We ran r2SCAN on tetragonal TiMn2Ga5 (#139) and found that its elastic modulus c11 is 193 GPa, its elastic modulus c12 is 45.8 GPa, its elastic modulus c13 is 51.2 GPa, its elastic modulus c33 is 190 GPa, its elastic modulus c44 is 73.6 GPa and its elastic modulus c66 is 75.4 GPa.

We ran r2SCAN on La3FeZn (C2/m) and found that its shear modulus is 11.8 GPa, its Young's modulus E is 31.4 GPa, its transverse contraction ratio is 0.34, its density is 6.30 g/cm3, its B is 31.2 GPa and its universal anisotropy is 0.56.

When carbon on the antimony site in monoclinic MgTa2Ir3Sb3 (#9) (Wyckoff site 4a, (x, y, z) = (0.25, 0.25, 0.26), atomic chemical potentials minimizing the defect formation energy) is calculated with r2SCAN with HSE06 band edges, the formation energy (charge +1, Fermi level at VBM) is 5.82 eV, the formation energy (charge 0, Fermi level at VBM) is 5.37 eV and the formation energy (charge -1, Fermi level at VBM) is 6.12 eV.

When trigonal WHfVO6 (#149) is calculated with PET-OMat-S (machine-learned potential) (remark: not the ground state), the bulk modulus K is 209 GPa.

We ran r2SCAN+rVV10 on K3Sc2PaSe6 (C2/m) and found that its magnetic moment is 0.00 μ_B/atom.

When Fe4Te3Se (Imm2) is calculated with r2SCAN+rVV10, the number of electrons in occupied 3d states per Fe atom is 6.6, the centroid of the occupied Fe 3d PDOS (EF = 0) is -3.38 eV, the number of electrons in occupied 5s states per Te atom is 1.9, the centroid of the occupied Te 5s PDOS (EF = 0) is -11.71 eV, the number of electrons in occupied 5p states per Te atom is 4.5 and the centroid of the occupied Te 5p PDOS (EF = 0) is -3.26 eV.

When gold on the palladium site (site 1 of 4) in triclinic Pt3Pd7 (#2) (1 of 21 replaced) is calculated with SOGGA11, the density of electronic states g(E) within roughly 0.4 eV on either side of the Fermi level is 1.636 states/eV per atom.

When monoclinic GdSiO3(OH) (#14) is calculated with r2SCAN, the volume per atom is 11.5 A^3/atom.

We ran DD-RSH-CAM on α-N (Pa-3) (at 1 GPa) and found that its calculated minimum vertical band gap is 14.81 eV. In experiments on N2 (Pa-3), the optical gap is 8.5 eV (film, 6 K, VUV absorption).

We ran r2SCAN+rVV10 on monoclinic AgGe3Te4 (#6) and found that its Im ε_inter at ħω = 3 eV is 23 and its Im ε_inter at ħω = 5 eV is 3.3.

We ran r2SCAN on Cu2Au7 (P-62m) and found that its formation enthalpy is 0.01 eV per atom.

When tetragonal LaCoGe (#129) is calculated with r2SCAN, the Co NQCC (absolute value) is 24.9 MHz, the highest Co NQR frequency is 5.17 MHz, the EFG Vzz (Ge) is 1.23 ×10²¹ V/m², the quadrupole asymmetry parameter for germanium is 0.73, the Ge NQCC (absolute value) is 5.82 MHz and the highest Ge NQR frequency is 0.927 MHz.

We ran r2SCAN on MoMnIr2 (P4/mmm) (remark: metallic, and in good metals electrons carry most of the heat) and found that its B/G ratio is 1.59, its P-wave velocity VP is 5.51 km/s, its shear wave velocity is 3.22 km/s, its average sound speed v_avg is 3.57 km/s, its Debye temperature TD is 440 K and its amorphous limit of the lattice thermal conductivity is 1.1 W/m-K.

We ran r2SCAN + SOC on conduction electrons in tetragonal HgCdTe2 (#115) (remark: The undoped crystal's own electrons and holes change the coefficient by 10 μV/K or more up to 10¹⁸ per cm³ at 600 K and up to 10¹⁹ at 900 K, and the second set's often at heavier doping and lower temperature too. Those values hang on the gap, and on giving electrons and holes the same relaxation time. r2SCAN usually makes a gap too narrow. HSE06 gives these bands a gap of 0.45 eV) and found that its maximum power factor per unit relaxation time (PF/τ) at 300 K is 0.49 ×10¹⁰ W/(m K² s), its maximum power factor per unit relaxation time (PF/τ) at 600 K is 1.8 ×10¹⁰ W/(m K² s) and its maximum power factor per unit relaxation time (PF/τ) at 900 K is 4.3 ×10¹⁰ W/(m K² s).

We ran r2SCAN with HSE06 band edges on a film of NiB on Cd2SeTe(001) (remark: this method failed its lab check) and found that its n-type SBH is 0.08 eV and its p-type SBH is 1.02 eV.

When triclinic RbAlP2O7 (#2) is calculated with r2SCAN shifted to the HSE06 gap, the long-wavelength limit of the optical refractive index n∞ is 1.58, the electronic dielectric constant is 2.50, the index of refraction n for 589 nm light is 1.59, the long-wavelength birefringence is 0.018, the 589 nm birefringence is 0.018 and the Abbe number Vd is 91.

We ran r2SCAN on orthorhombic ScPdCu (#63) and found that its average atomic basin volume of scandium from Bader analysis is 11.1 Å3, its average atomic basin volume of palladium from Bader analysis is 22.5 Å3 and its average atomic basin volume of copper from Bader analysis is 15.3 Å3.

When aluminum on the magnesium site in tetragonal CuMg2InS4 (#121) is calculated with HSE06 (remark: further charges may be stable), the (0/+) CTL above the VBM is 2.35 eV and the (0/+) CTL below the CBM is 0.05 eV.

When antimony on the germanium site in α-PbO2-type GeO2 is calculated with HSE06, the (0/+) CTL above the VBM is 3.96 eV and the (0/+) CTL below the CBM is 0.02 eV.

We ran r2SCAN on orthorhombic Ba6Au5Sn (#71) and found that its average atomic basin volume of barium from Bader analysis is 27.9 Å3, its average atomic basin volume of gold from Bader analysis is 37.0 Å3 and its average atomic basin volume of tin from Bader analysis is 42.8 Å3.

We ran r2SCAN on orthorhombic CdMnSnS4 (#74) and found that its nearest-neighbour Cd–S distance is 2.49 angstrom, its nearest-neighbour Sn–S distance is 2.53 angstrom and its nearest-neighbour Mn–S distance is 2.56 angstrom.

We ran r2SCAN+rVV10 on amorphous C3H (1.807 g/cc) (remark: a learned potential made the glass) and found that its harmonic phonon specific heat at 100 K is 0.196 J g⁻¹ K⁻¹, its harmonic phonon specific heat at 150 K is 0.359 J g⁻¹ K⁻¹, its harmonic phonon specific heat at 200 K is 0.535 J g⁻¹ K⁻¹, its harmonic phonon specific heat at 250 K is 0.715 J g⁻¹ K⁻¹, its harmonic phonon specific heat at 300 K is 0.893 J g⁻¹ K⁻¹ and its harmonic phonon specific heat at 400 K is 1.22 J g⁻¹ K⁻¹.

We ran MACE-MPA-0 (machine-learned potential) on orthorhombic RuIr5 (#65) and found that its lowest zone-center optical phonon frequency (negative if imaginary) is 114.8 1/cm.

When CuSbBO5 (C2/c) is calculated with r2SCAN and HSE06 (remark: has imaginary modes), the electronic dielectric constant is 3.76, the refr. index is 1.94, the birefringence magnitude is 0.167, the normal-incidence reflectance below the band gap is 0.102, the electronic polarizability is 9.54 Å³ per formula unit and the highest polar LO phonon frequency is 1130 1/cm.

We ran r2SCAN on tetragonal BaRu2Ga2C (#123) and found that its bulk modulus K is 108 GPa.

When Ba(110) bonded to rock salt-type TiC(001) is calculated with r2SCAN+rVV10, the separation work is 1.46 J/m², the work of adhesion (capped at twice the metal surface energy) is 0.798 J/m², the Young's contact angle is 0 degrees and the interfacial separation is 2.66 angstrom.

We ran r2SCAN+rVV10 with HSE06 band edges on the AlInAs2(100) [zincblende (110)]/FeGa3(001) heterointerface and found that its hole barrier from AlInAs2 into FeGa3 is -0.38 eV and its electron barrier from FeGa3 into AlInAs2 is 0.10 eV.

When the Hg 4f7/2 core level of cubic HgCd7Te8 (#216) is calculated with HSE06, the VBM-referenced binding energy (BE) is 98.37 eV.

When orthorhombic Ba2BiFeSe5 (#62) is calculated with r2SCAN+rVV10, the electron m* (∥ b) is 1.9 m₀, the electron effective mass along c is 6.2 m₀ and the electron effective mass along a is 16 m₀.

When orthorhombic RhOF (#59) (for T = 600 K) is calculated with r2SCAN+rVV10, the 50% thermal conductivity accumulation frequency is 125 1/cm and the 90% thermal conductivity accumulation frequency is 231 1/cm.

When orthorhombic CdZn2Se3 (#44) (external pressure of 2 GPa) is calculated with r2SCAN (remark: without LO-TO splitting), the highest optical phonon frequency at Γ is 229 1/cm.

When N on S's site in Mg3ZnS4 (P-43m) is calculated with r2SCAN with HSE06 band edges, the ZPL position for electron capture by a center of charge 0 is 2.96 eV, the lattice reorganization energy λ (e⁻ capture, initial q = 0) is 0.78 eV, the mean phonon energy Eph for capture of an electron by the 0 charge state is 41 meV, the lower bound on the Huang–Rhys factor S for electron capture in charge state 0 is 19.3, the classical energy barrier to non-radiative electron capture by the defect in charge state 0 is 1.51 eV and the PL peak position for radiative electron capture by the 0 charge state is 2.18 eV.